DFT results

* O15Pb5TiZr4 (Cm), holes: r2SCAN + spin-orbit coupling thermoelectric power (TEP) at 900 K with doping of 1e+18 per cubic centimetre 716 μV/K, thermoelectric power (TEP) at 900 K with doping of 1e+19 per cubic centimetre 518 μV/K, thermoelectric power (TEP) at 900 K with doping of 1e+20 per cubic centimetre 324 μV/K, thermoelectric power (TEP) at 900 K with doping of 1e+21 per cubic centimetre 150 μV/K
* C2H9B3Cl2N4 (P-1): r2SCAN + spin-orbit coupling magnitude of the valence-band spin splitting 0.00 meV, spin-splitting parameter α of the valence band 0.00 eV Å, SOC-induced conduction-band spin splitting 0.00 meV, conduction-band spin-splitting coefficient α 0.00 eV Å
* CdReO4Br (C2/m): r2SCAN valence-band separation E_v1 − E_v2 0.29 eV
* CdFe2Br8 (C2/m): r2SCAN+U+rVV10 density-of-states mass of conduction electrons 14 m₀, conduction-band effective DOS at room temperature 1.3e+21 cm^-3, E(next same-spin CB) − E(lowest CB) 0.00 eV, hole effective mass m_h* 3.7 m₀, density of states effective mass of holes 3.9 m₀, effective density of states for holes at room temperature 2e+20 cm^-3
* BaMo3O10 (P21/c), interstitial O: HSE06 (+/0) CTL above the VBM 1.62 eV, (+/0) CTL below the CBM 2.15 eV, (0/2−) CTL above the VBM 2.99 eV, (0/2−) CTL below the CBM 0.77 eV
* lithiowodginite (LiO8Ta3), Ti atom occupying a Ta lattice site, site 8f at 0.24 0.09 0.75: r2SCAN with HSE06 band edges PL FWHM (300 K, electron capture, initial charge 0) 0.73 eV
* CdZr4 (I4/mmm): LDA (remark: doubtful: it includes the strain energy of another functional's geometry) formation energy per atom -0.06 eV/atom
* FOV(001) (P41212), 7.6 Å film: r2SCAN+D3(BJ)-ATM surface energy 1.69 J m-2
* Ag3TaSe4 (P-43m): optB88-vdW directional harmonic mean hole mass ⟨1/m_h*⟩⁻¹ 0.679 m₀
* C16H12Cl4N2 (P21/c): r2SCAN+rVV10 principal EFG component V_zz at the N site -9.39 ×10²¹ V/m², electric field gradient asymmetry η at the nitrogen nucleus 0.27, magnitude of C_Q(N) 4.64 MHz, highest-frequency N NQR line 3.80 MHz
* C3MoN3Nb5 (P3m1): PET-OMAD-S (machine-learned potential) B_0 302 GPa
* CrIrP2Sr (I-4m2): r2SCAN B_0 89 GPa
* TlPO4 (Cmcm): r2SCAN shifted to the HSE06 gap n_a(589 nm) 1.84, refractive index for 589 nm light polarised parallel to the b-axis 1.92, index of refraction along c at a wavelength of 589 nm 1.90
* Cu2F2H3KO8P2 (C2/m), neutral vacancy on the H sublattice (1-fold site), 36-atom cell: PBEsol (remark: doubtful: the moment doesn't fit the electron count, so bands are partly filled on this k-mesh) net magnetic moment of the simulation cell (spin only) 3.21 μB, maximum site-projected spin moment 0.681 μB
* Ac2NiNpO8 (P-1): HSE06 largest sphere-integrated Ni moment magnitude 0.82 μB
* Ba2NiPtO6 (P-3m1), holes: HSE06 + spin-orbit coupling maximum power factor divided by relaxation time at room temperature 11 ×10¹⁰ W/(m K² s), maximum power factor divided by relaxation time at 600 K 10 ×10¹⁰ W/(m K² s), maximum power factor divided by relaxation time at 900 K 9.2 ×10¹⁰ W/(m K² s)
* C13H13BrN2O2 (P21): r2SCAN+rVV10 b-axis hole effective mass 6.1 m₀, a-axis hole effective mass 38 m₀
* CuZn2GaS4 (I-4): PET-OMAD-S (machine-learned potential) lowest zone-center optical phonon frequency (negative if imaginary) 85.76 1/cm
* KFeP2S7 (C2): r2SCAN nearest-neighbour P–S distance 2.01 angstrom, nearest-neighbour Fe–S distance 2.43 angstrom, nearest-neighbour K–S distance 3.39 angstrom
* C8NbTa3Ti4 (C2/m): AM05 (remark: doubtful: it includes the strain energy of another functional's geometry) formation energy per atom -0.79 eV/atom
* Ag5Ba (P6/mmm): r2SCAN B_0 62 GPa
* KMgSbTe3 (P21/m): r2SCAN+rVV10 energy above the convex hull 11 meV atom⁻¹, atomization energy per atom 2.91 eV/atom, crystallographic density D_x 4.42 g/cm3, SOC-corrected formation energy -0.730 eV/atom
* Cl8MgNa3Tl3 (R-3m): r2SCAN + spin-orbit coupling magnitude of the valence-band spin splitting 0.00 meV, spin-splitting parameter α of the valence band 0.00 eV Å, SOC-induced conduction-band spin splitting 0.00 meV, conduction-band spin-splitting coefficient α 0.00 eV Å
* fluorite-type In2Pt, compare: mixture: PBEsol V_PBEsol 21.56 Å³ per atom, PBEsol formation energy -0.482 eV/atom [observed: volume 21.48 Å³/atom (diffraction)]